crystal, space group, case, theory, remark, result, observed
LiNbO3-type LiOsO3, R3c, at 600 K, DFT-r2SCAN, -, cubic anharmonicity of the forces at classical thermal amplitudes as a percentage of the harmonic term 23; percentage of the inverse lifetime of heat-carrying phonons due to four-phonon collisions 15; percent of lattice heat conduction due to interband phonon tunneling 7, -
BaTi₅O₁₁, P2₁/c, "F_O defect, crystallographic site 4e, x/a = 0.21, y/b = 0.57, z/c = 0.67", r²SCAN with HSE06 band edges, further charges may be stable, "zero-phonon line for hole capture in charge state 0 3.67 eV; relaxation energy for hole capture in charge state 0 0.90 eV; ⟨ħω⟩ (h⁺ capture, initial q = 0) 75 meV; lower bound to the Huang-Rhys S factor for hole capture at a centre in charge state 0 11.9; classical barrier ΔEb for non-radiative hole capture in the 0 charge state 2.15 eV; luminescence band maximum for radiative capture of a hole by the defect with charge 0 2.78 eV", -
In2O3, Pbcn, +1.5% biaxial strain in the (001) plane, DFT-PBEsol, without LO-TO splitting, highest-frequency Γ mode without LO–TO splitting 596 1/cm, "In2O3 (Ia-3): highest zone-centre phonon = 636 cm⁻¹ (at 10 K, by Raman spectroscopy, on a single crystal)"
Cs₂TlF₅, C2/m, -, DFT-r2SCAN, -, E_f -2.58 eV/atom, -
orthorhombic AgInSe₂, -, -, r²SCAN + spin-orbit coupling, "The undoped crystal's own electrons and holes change the coefficient by 10 μV/K or more up to 10¹⁸ per cm³ at 600 K and up to 10¹⁹ at 900 K, and the second set's often at heavier doping and lower temperature too. Those values, of which some even have their sign reversed, hang on the gap, and on giving electrons and holes the same relaxation time. r2SCAN usually makes a gap too narrow. HSE06 gives these bands a gap of 0.99 eV", intrinsic c-axis conductivity per unit relaxation time (σc/τ) at T = 300 K 0.00011 ×10¹⁸ per Ω m s; intrinsic c-axis conductivity per unit relaxation time (σc/τ) at T = 600 K 0.036 ×10¹⁸ per Ω m s; intrinsic c-axis conductivity per unit relaxation time (σc/τ) at T = 900 K 0.31 ×10¹⁸ per Ω m s, -
Ba₃SnO₅, I4/mcm, hole transport, r²SCAN + spin-orbit coupling, -, thermopower at 900 K for a doping level of 1e+18 cm⁻³ 823 μV K⁻¹; thermopower at 900 K for a doping level of 1e+19 cm⁻³ 625 μV K⁻¹; thermopower at 900 K for a doping level of 1e+20 cm⁻³ 426 μV K⁻¹; thermopower at 900 K for a doping level of 1e+21 cm⁻³ 224 μV K⁻¹, -
ZrPdGe, Pnma, -, DFT-HSE06, -, E_f -1.08 eV/atom, -
Ba₂Ir₂Sn₂N, C2/m, -, DFT-r2SCAN, -, principal component of the electric field gradient at the barium site -6.38 ×10²¹ V/m²; EFG asymmetry (Ba) 0.58; Ba quadrupolar coupling constant CQ (absolute value) 36.4 MHz; highest nuclear quadrupole resonance frequency of barium 19.2 MHz; principal component of the electric field gradient at the tin site -14.7 ×10²¹ V/m²; EFG asymmetry (Sn) 0.84, -
Ti3Co2Rh, P4/mmm, -, DFT-r2SCAN, -, ρ × λ (worst axis) 28.9 ×10⁻¹⁶ Ω m²; charge-current spin polarization Pj 29 %, -
CuMo6Te6, C2/m, -, r²SCAN+rVV10, -, principal component of the electric field gradient at the copper site -3.13 ×10²¹ V/m²; EFG asymmetry (Cu) 0.22; Cu quadrupolar coupling constant CQ (absolute value) 16.6 MHz; highest nuclear quadrupole resonance frequency of copper 8.39 MHz, -
CoV3O8, P1, -, r²SCAN+U shifted to the HSE06 gap, -, calculated energy difference ΔE (absorption onset minus band gap) 0.00 eV; photon energy hν at the 10 per micron onset of direct absorption 2.62 eV; α_dir(589 nm) 0.00 per μm; ideal solar conversion efficiency of a 0.5 micron thick PV cell without phonon-assisted absorption 18.9 %, -
MgMnV₂O₆, Cm, -, r²SCAN+U, -, n-type DOS effective mass 18 m₀; effective density of states in the conduction band at 300 K 1.9e+21 cm^-3; separation between the lowest conduction band and the next one of the same spin 0.05 eV; effective mass of holes 18 m₀; valence-band density-of-states effective mass 12 m₀; effective density of states at the valence band edge at 300 K 1e+21 cm^-3, -
Sr₃Be₂O₅, P2₁/c, -, DFT-r2SCAN, -, C46 28.0 GPa, -
ordered MgSe₀.₅S₀.₅, P4̄m2, temp. 300 K, DFT-r2SCAN, -, median phonon MFP for thermal transport 100 nm; median group velocity of heat-carrying phonons 2.9 km/s; κ-weighted median phonon relaxation time 36 ps, -
BaBON, P2₁/c, -, r²SCAN shifted to the HSE06 gap, -, "n (λ = 589 nm, E at 45° to a) 1.91; refractive index along the b axis at 589 nm 1.98; principal refractive index at 589 nm (axis inclined 17° to c) 1.98", -
Ru₅Al₆, Immm, -, DFT-r2SCAN, -, first-neighbor distance r(Ru–Al) 2.53 Å, -
Zr3Rh2IrZn3, P-62m, -, DFT-r2SCAN, -, dip position in the reflection spectrum 630 nm; minimum reflectance of the dip 46 %, -
Ca₃Al₂Si₄, C2/m, -, DFT-r2SCAN, -, mean atomic volume 21.3 Å^3/atom, -
Cu₃Co₃Te₂O₁₆, P1, -, r²SCAN+U shifted to the HSE06 gap, -, refractive index in the long-wavelength limit 2.91; high-frequency dielectric constant 8.47; n(589 nm) 3.03; long-wavelength refractive-index anisotropy 0.549; Δn(589 nm) 1.275; photon energy hν at the 1 per micron onset of direct absorption 1.57 eV, -
MgAl2S4, P-3m1, -, "r²SCAN+U, scaled to measurement", -, r2SCAN+U-derived photon energy of Mn(II) emission 1.59 eV, -
Ti₃NbSn₂N₂, P3m1, -, DFT-r2SCAN, -, Ti 3d orbital occupancy per atom 2.8; occupied Ti 3d band centre relative to EF -2.66 eV; Nb 4d orbital occupancy per atom 4.0; occupied Nb 4d band centre relative to EF -3.03 eV; Sn 5s orbital occupancy per atom 1.4; occupied Sn 5s band centre relative to EF -7.98 eV, -
MgIn₂SnAs₄, I4̄2m, "V_Sn defect, in the growth limit that most favours this defect", r²SCAN+rVV10 with HSE06 band edges, -, formation energy at the VBM for charge state +2 1.58 eV; formation energy at the VBM for charge state +1 2.18 eV; formation energy at the VBM for charge state 0 2.36 eV; formation energy at the VBM for charge state -1 3.64 eV; formation energy at the VBM for charge state -2 5.07 eV, -
Hg2ZnS3, Cmc21, S on Zn's site, r²SCAN with HSE06 band edges, further charges may be stable, unpaired electron number in the q = +3 state 1; unpaired electron number in the q = +2 state 0.00; unpaired electron number in the q = +1 state 1; unpaired electron number in the q = 0 state 0.00, -
Ta₅Ga₃, I4/mcm, (111) surface plane, DFT-r2SCAN, -, surface formation energy 2.48 J/m^2, -
ZnMnTi(PO₄)₃, Cc, -, r²SCAN+U, -, E above hull 31 meV atom⁻¹; ρ 3.47 g/cm3, -
Ca2GaSn2, C2/m, -, DFT-r2SCAN, -, absorption cross section per unit volume of a small sphere in water from 400 to 700 nm 12 μm²/μm³; absorption cross section per unit volume of a small sphere in water from 700 to 1350 nm 5.3 μm²/μm³, -
RuPt₃, P4/mmm, -, DFT-HSE06, -, calculated energy band gap 0.00 eV, -
CsBeAsO4, Pna21, "(010) surface, ending in O over Cs, O and Be, from the bulk band edges", DFT-r2SCAN, -, conduction band minimum below the vacuum level 0.91 eV, -
TlCrMo2O8, P-3m1, -, r²SCAN+U, -, first-neighbor distance r(Mo–O) 1.72 Å; first-neighbor distance r(Cr–O) 1.96 Å; first-neighbor distance r(Tl–O) 2.97 Å, -
AuSn₂GeTe₄, P2/m, -, r²SCAN+rVV10, -, color coordinate L* 86; a* value 0.00; b* (CIELAB color) -2; chroma in the CIE L*a*b* colour space 2, -
Sr₃GeN₃, R3̄, -, DFT-r2SCAN, -, modulus of elasticity in shear 42.3 GPa; elastic modulus (E) 106 GPa; Poisson's ratio 0.25; ρ 4.73 g/cm3; bulk modulus (K) 69.4 GPa; universal anisotropic index 0.16, -
TeSe₂, R3̄m, "N_Se defect, in the growth limit that most favours this defect", r²SCAN+rVV10 with HSE06 band edges, -, defect formation energy at mid-gap 3.38 eV, -